Simulation summary

compound; space group; system; method; remark; result; observed
Ca3MoO6; R-3; -; DFT-r2SCAN; -; "mean on site force constant (Ca) 149 N/m; mean on site force constant (Mo) 534 N/m; mean on site force constant (O) 189 N/m"; -
CaTa4O11; P6322; electrons; r2SCAN with spin–orbit coupling; -; highest power factor over relaxation time (900 K) 18 ×10¹⁰ W/(m K² s); -
ScMgGa; P6_3/mmc; -; DFT-r2SCAN; -; "nearest neighbours (Mg–Ga) 2.64 Å; nearest neighbours (Sc–Ga) 3.10 Å"; -
Mg4RhAg; P4/mmm; at 4.5 GPa; DFT-PBEsol; -; volume 17 Å³ per atom; -
AgGa2AsSe2; I-4m2; (100) slab, 4.0 Å thick; DFT-HSE06; -; surface electron affinity 3.9 eV; -
suzukiite (BaVSi2O7); -; -; r2SCAN+U; -; formation energy -3.1 eV per atom; -
ZrNi2Ir; P4/mmm; -; DFT-r2SCAN; -; net magnetic moment 0.1 μB per atom; -
Mo0.5W0.5S2 on GeI2; -; -; HSE06 with r2SCAN's spin-orbit shift; -; "theoretical lower sheet's gap 2.665 eV; theoretical upper sheet's gap 2.051 eV"; -
LaCoZnGa2; P4/mmm; -; DFT-r2SCAN; -; "interband ε2 (3 eV) 19; interband ε2 (5 eV) 8.8"; -
MnTh2Se5; C2/c; -; r2SCAN+rVV10; -; formation energy -1.8 eV per atom; -
VSe5; Cmcm; at 600 K; r2SCAN+rVV10; -; "median free path (heat carriers) 11 nm; median speed (heat carriers) 1.9 km/s; median lifetime (heat carriers) 5.1 ps"; -
SrIrSi2; Cmcm; -; DFT-r2SCAN; -; bulk modulus 106 GPa; -
V; Pm-3n; -; r2SCAN+rVV10; -; volume 13 Å³ per atom; V (Im-3m): volume 13.83 Å³/atom (diffraction)
C15 ZrCo2; Fd-3m; (331) surface; DFT-r2SCAN; -; surface energy 2.3 J/m²; -
Gd2WO6; P212121; (120) surface, ending in 2 O over O; DFT-r2SCAN; -; moment within spheres of topmost atoms (Gd) 6.81 μB; -
Cs3HgInTeS3; P2_1/c; -; DFT-r2SCAN; -; "shear modulus 5 GPa; Young's modulus 14 GPa"; -
NbSe2/ML MoSe2 junction; -; -; r2SCAN+rVV10 with HSE06 band edges; this method failed a lab check: a barrier's change between two contacts, against spectra; "electron barrier 1.645 eV; hole barrier 0.16 eV"; -
K3Tl3VBr8; R-3m; -; r2SCAN with spin–orbit coupling; -; "magnetic anisotropy constant -0.0063 MJ/m³; spin magnetisation 0.06 T"; -
ZnV1.5Cr0.5O4; I4_1/a; chemically disordered alloy; r2SCAN+U; -; volume 11 Å³ per atom; -
P63mc MoN(11-20) on P-6m2 ZrTe(10-11); -; -; r2SCAN+rVV10; -; shortest distance across 2.06 Å; -
CaIr2GaAs; P4/nmm; Mössbauer hyperfine parameters of 193Ir; DFT-r2SCAN; -; mean isomer shift against Ir metal -0.08 mm/s; -
Ta2Pd8Al; Immm; -; DFT-r2SCAN; -; "permittivity at 633 nm (ε1) 13; permittivity at 633 nm (ε2) 31"; -
YNiRuIrPdZn; P3m1; -; DFT-r2SCAN; -; formation energy -0.4 eV per atom; -
cubic MgO2; -; -; DFT (LDA); -; theoretical band gap 3.7 eV; MgO2 (Pa-3): optical gap 4.41 eV (nanostructure, UV-Vis absorption)